Simulation summary

HSE gives Al<sub>2</sub>MnSb<sub>2</sub>Te in P3m1, no. 156 a theoretical direct gap E<sub>g</sub>^dir of 1.32 eV.
r2SCAN+rVV10 predicts that Sn<sub>2</sub>K<sub>3</sub>CsCl<sub>8</sub> in P1, no. 1 has a theoretical density of 3.04 g cm⁻³ and an atomization energy per atom of 3.35 eV atom⁻¹.
r2SCAN shifted to the HSE06 gap gives LiUO<sub>5</sub>B in P2<sub>1</sub>/c, no. 14 a refractive index in the long-wavelength limit of 1.84, a high-frequency dielectric constant of 3.40, an optical constant n at 589 nm of 1.89, a double refraction at long wavelengths of 0.044, a Δn at 589 nm of 0.052 and a V<sub>d</sub> of 25.
PBEsol+DMFT predicts that NiLaO<sub>4</sub> in P-1, no. 2 (-1% uniaxial strain along [001]) has a theoretical band gap of 1.47 eV.
r2SCAN0 gives MgCr2O4 in Cmcm an a of 2.836 Å, a unit cell dimension b of 9.444 Å and a c of 9.618 Å. Experiment gives MgCr2O4 (Cmcm) a = 2.851, b = 9.489, c = 9.679 Å (powder, X-ray diffraction, on the paper's own axes).
r²SCAN gives W<sub>6</sub>Ti<sub>7</sub>O<sub>30</sub> in P3, no. 143 (remark: the magnetic order is undecided) a highest magnetic moment on any atom of 0.40 Bohr magnetons, a volume magnetization μ<sub>0M</sub> of 0.04 T, a magnitude of the spin polarisation P at the Fermi energy of 31 % and a lowest energy among non-FM spin configurations, referenced to FM of 0.0 meV per magnetic atom.
r²SCAN gives Zn<sub>2</sub>BO<sub>4</sub>H in P2<sub>1</sub>, no. 4 a ferroelectric switching barrier (upper bound) of 199 meV/atom, an upper bound on the polar well depth of 199 meV/atom, an ideal polarisation reversal field (upper limit) of 295 MV/cm and a nonpolar reference energy per atom above the polar state of 199 meV/atom.
r²SCAN gives Ca2LaCu9 in R-3m a DOS(E<sub>F</sub>) of 0.51 per eV per atom.
r2SCAN+rVV10 predicts that UPa<sub>3</sub>K<sub>4</sub>Te<sub>8</sub> in R-3m, no. 166 has an average partial charge on potassium by Bader partitioning of 0.78 e, an average partial charge on protactinium by Bader partitioning of 1.73 e, an average partial charge on uranium by Bader partitioning of 1.66 e and an average partial charge on tellurium by Bader partitioning of -1.25 e.
r2SCAN+U predicts that V<sub>16</sub>RuTi<sub>7</sub>O<sub>32</sub> in I-42m, no. 121 has a shear modulus G of 62 GPa and an E-modulus of 168 GPa.
HSE gives TaSrNO<sub>2</sub> in Pmc2<sub>1</sub>, no. 26 (-2% uniaxial strain along [010]) a theoretical minimum direct band gap of 2.305 eV, a median of the energy distribution of optical transitions of 8.114 eV, an elastic strain energy of 4.406 meV/atom and a uniaxial normal stress (compression negative) of -5.262 GPa. Experiment gives unstrained TaSrNO2 (I4/mcm) an optical gap of 2.1 eV (powder, diffuse reflectance onset).
HSE gives SnUIn<sub>2</sub>Se<sub>4</sub> in P2/m, no. 10 a theoretical direct gap E<sub>g</sub>^dir of 0.95 eV.
optB86b-vdW gives the SiGe(001) surface in P4<sub>1</sub>22, no. 91 (9.7 Å film, hydrogen-capped) a theoretical minimum direct band gap of 1.243 eV.
r²SCAN predicts that stannite SnMnCu<sub>2</sub>S<sub>4</sub> has a ⟨ω<sub>ph</sub>⟩ of 194 1/cm, a first-moment Debye temperature of 372 K, a largest phonon band gap of 70 1/cm, a zero-point energy of 36.1 meV/atom and a heat capacity per unit mass at constant volume and 298 K of 0.425 J/g·K.
r2SCAN+rVV10 gives Tl<sub>3</sub>PS<sub>4</sub> in Pnma, no. 62 a phonon contribution to the Helmholtz free energy (T = 50 K) of 30 meV/atom, a phonon contribution to the Helmholtz free energy (T = 100 K) of 22 meV/atom, a phonon contribution to the Helmholtz free energy (T = 200 K) of -6 meV/atom, a phonon contribution to the Helmholtz free energy (T = 298 K) of -45 meV/atom, a phonon contribution to the Helmholtz free energy (T = 600 K) of -205 meV/atom and a phonon contribution to the Helmholtz free energy (T = 1000 K) of -476 meV/atom.
r2SCAN+rVV10 gives W (110)/monolayer BiOI an ideal work of separation (unrelaxed) of 0.825 J/m2, an interfacial spacing of 2.652 Å, a contact work function of 5.003 eV and a change in E<sub>vac</sub> after adding the 2D layer of -0.803 eV.